First-principles data

Crystal; Symmetry; System; Theory; Result; experiment
zinc silicon nitride; R3m; under biaxial strain of -3% in the (0001) plane; GGA-PBEsol; "elastic constant C33 432.8 GPa; elastic constant C44 74.38 GPa; energy relative to the unstrained cell 26.40 meV/atom; mean in-plane stress, positive in tension -13.44 GPa; Poisson's ratio (Hill average) 0.308; longitudinal speed of sound in a polycrystal 8.316 km/s"; -
ThPd2; I4/mmm; -; r2SCAN meta-GGA; "density 11.76 g/cm³; energy above competing phases -8 meV/atom; cohesive energy 5.63 eV/atom; states at Fermi level 0.37 per eV per atom"; -
sodium niobate; R3m; -; r2SCAN meta-GGA; "density 4.37 g/cm³; energy above competing phases 23 meV/atom; cohesive energy 5.92 eV/atom"; NaNbO3 (lueshite, Pbcm): density = 4.44 g/cm³
TiSiC2; P3m1; uniaxial strain ∥ [1-100]: +2%; PBEsol0; computed band gap 2.31 eV; -
yttrium indium oxide; P6_3cm; -; r2SCAN meta-GGA; "density 5.97 g/cm³; energy above competing phases 4 meV/atom; cohesive energy 5.87 eV/atom"; -
zinc hexafluorogermanate; R-3; -; r2SCAN meta-GGA; net magnetic moment 0.00 μB per atom; -
beta-molybdenum disilicide; P6_422; -; GGA-PBEsol; lowest optical phonon at the zone centre (negative if imaginary) 193.2 cm⁻¹; -
InGaN2; P-4m2; uniaxial strain ∥ [001]: +1.2%; HSE06@PBE; computed band gap 1.33 eV; In0.5Ga0.5N (alloy, wurtzite, P63mc): band gap = 1.75 eV (film, 295 K, optical absorption)
InTaSe2; P-6m2; -; r2SCAN meta-GGA; net magnetic moment 0.00 μB per atom; -
Cs2NaTiBr6; Fm-3m; double counting: following, kelvin: 600; PBEsol+DMFT at 600 K, paramagnetic; "paramagnet's gap by DMFT 0.8 eV; paramagnet's largest lasting local moment along one axis by DMFT 1.0 μB; largest instantaneous local moment along one axis by DMFT 1.44 μB"; -
SbTe2; P-3m1; -; r2SCAN meta-GGA; phonon-limited resistivity at 300 K along the best direction 54.61 μΩ cm; -
CaNb2O4; Pnnm; -; GGA-PBE; volume 12.8 Å³ per atom; CaNb2O4 (Pbcm): volume = 12.55 Å³/atom (diffraction)